Compound; Space group; System; experiment; Functional; Remark; Result
SrCa12Zn6; Im-3; -; -; r2SCAN; -; "plasma frequency 2.06 eV; rms Fermi velocity 2.70 ×10⁵ m/s; resistivity times mean free path 33.8 ×10⁻¹⁶ Ω m²"
6H hexagonal perovskite Ba3SrTa2O9; -; p-type conduction; -; HSE06 with spin–orbit coupling; The holes are so heavy that they may hop rather than move in bands, which the calculation assumes; "Seebeck coefficient at 900 K (doping 1e+18 per cm³) 854 μV/K; Seebeck coefficient at 900 K (doping 1e+19 per cm³) 656 μV/K; Seebeck coefficient at 900 K (doping 1e+20 per cm³) 457 μV/K; Seebeck coefficient at 900 K (doping 1e+21 per cm³) 258 μV/K"
MnCuSb2; P-3m1; -; -; r2SCAN; -; calculated band gap 0.0 eV
YZnAsO; P4/nmm; -; band gap = 1.9 eV (optical); M06-HF; -; calculated band gap 6.2 eV
Tb2Cu(SO4)2(OH)4; P21/c; -; -; r2SCAN+U; 4f levels left out; calculated least direct gap 2.83 eV
Nb3WO8; Pm-3m; -; -; LDA; -; density of states within about 0.4 eV of the Fermi level 1.076 states/eV per atom
ThHTeBr; R3m; -; -; r2SCAN+rVV10; -; "mean Bader charge (Th) 2.14 e; mean Bader charge (H) -0.61 e; mean Bader charge (Te) -0.88 e; mean Bader charge (Br) -0.66 e"
La2MgSi2; P4/mbm; -; -; r2SCAN; -; "states at the Fermi level per eV per atom of its element (La 5d) 0.62; states at the Fermi level per eV per atom of its element (La 4f) 0.042; states at the Fermi level per eV per atom of its element (Si 3p) 0.12"